Crystal & Space group & System & Functional & Volume [Å3/atom] & measured \\
\hline
Zr$_3$NbCN$_3$ & Pmm2 & - & r²SCAN & 11.9 & - \\
ScTe & P6$_3$/mmc & P = 3 GPa & LDA & 22.7 & ScTe (P63/mmc) at ambient pressure: volume 24.71 Å³/atom (293 K, diffraction) \\
PtSSe & C2/m & ε$_{biax}$ = +2.4% in the (100) plane & vdW-DF-cx & 21.6 & - \\
Ba3ZnP2O & P4/mmm & at 1.5 GPa & r²SCAN & 30.1 & - \\
NiCoTiGe & F$\bar{4}$3m & - & r²SCAN & 12.4 & - \\
RuPd$_2$ZrSi$_4$ & Pm & - & GGA-PBEsol & 15.1 & - \\
Ni$_{12}$CoFe$_3$ & P4/mmm & - & HSE & 11.2 & - \\
V$_6$Cu$_2$O$_{15}$ & P$\bar{1}$ & - & r²SCAN & 11.6 & - \\